| Crystal | Symmetry | Functional | Remark | Result | experiment |
|---|---|---|---|---|---|
| LaPdCu2 | #160 | PBEsol | - | elastic Debye temperature 237.0 K | - |
| NbSe3 | P21/m | r²SCAN+rVV10 | - | reflectance (450 nm) 44 %; reflectance (550 nm) 40 %; reflectance (633 nm) 39 %; reflectance (650 nm) 40 % | - |
| Ag2Cd2I3Cl3 | Cm | r2SCAN | - | mean electronic relative permittivity 4.246; long-wavelength refractive index (mean over directions) 2.061 | - |
| gallium niobate (GaNbO4) | #30 | r2SCAN | signs depend on the cell's orientation | piezoelectric strain coefficient (d15) -27.9 pC/N; piezoelectric strain coefficient (d24) 28.1 pC/N; piezoelectric strain coefficient (d31) 0.3 pC/N; piezoelectric strain coefficient (d32) 1.9 pC/N; piezoelectric strain coefficient (d33) -2.0 pC/N | - |
| BaSrMn2O5 | #123 | r²SCAN+U and HSE06 | - | static dielectric constant 17.6 | - |
| Ca4SnS5 | #79 | r²SCAN with spin–orbit coupling | - | undoped conductivity over relaxation time (a, 900 K) 0.00027 ×10¹⁸ per Ω m s; undoped conductivity over relaxation time (c, 900 K) 0.0016 ×10¹⁸ per Ω m s | - |
| BaDy2PdO5 | P4/mbm | r2SCAN | - | volume 13.8 Å³ per atom | volume = 13.93 Å³/atom (diffraction) |
| BaSn3 | #194 | r2SCAN | - | states at Fermi level with spin-orbit coupling 0.40 per eV per atom | - |
| Ni5Cu2Zn2 | C2/m | r2SCAN | - | plasma frequency 4.39 eV; rms Fermi velocity 3.23 ×10⁵ m/s; resistivity times mean free path 9.99 ×10⁻¹⁶ Ω m²; lowest plasma frequency 3.89 eV; highest plasma frequency 4.85 eV; resistivity times mean free path along best axis 8.18 ×10⁻¹⁶ Ω m² | - |
| Ta2NbAu2 | #139 | r2SCAN | - | volume 17.6 Å³ per atom | - |
| copper barium tin selenide (BaCu2SnSe4) | #40 | r²SCAN+rVV10 and r²SCAN | signs depend on the cell's orientation | piezoelectric strain coefficient (d15) -2.3 pC/N; piezoelectric strain coefficient (d24) -2.3 pC/N; piezoelectric strain coefficient (d31) 3.0 pC/N; piezoelectric strain coefficient (d32) -6.8 pC/N; piezoelectric strain coefficient (d33) 0.2 pC/N | - |
| Rb2PtO2 | Immm | SevenNet-l3i5 (machine-learned potential) | - | formation energy -0.98 eV per atom | - |
| VMo5Al2 | #115 | r2SCAN | - | shear modulus 126 GPa; Young's modulus 319 GPa; Poisson ratio 0.27; density 8.16 g/cm³; hydrostatic bulk modulus 228 GPa; universal anisotropy index 0.16 | - |
| TlMgMnBr5 | #15 | r²SCAN+U+rVV10 | - | net magnetic moment 0.00 μB per atom | - |
| YV2Al4 | #139 | r2SCAN | - | shear modulus 82.6 GPa; Young's modulus 195 GPa; Poisson ratio 0.18; density 4.14 g/cm³; hydrostatic bulk modulus 102 GPa; universal anisotropy index 0.21 | - |
| YScC | P3m1 | r²SCAN+rVV10 | - | electrons per atom (filled shells, Y 4d) 2.0; electrons per atom (filled shells, Sc 3d) 1.6; electrons per atom (filled shells, C 2p) 3.4 | - |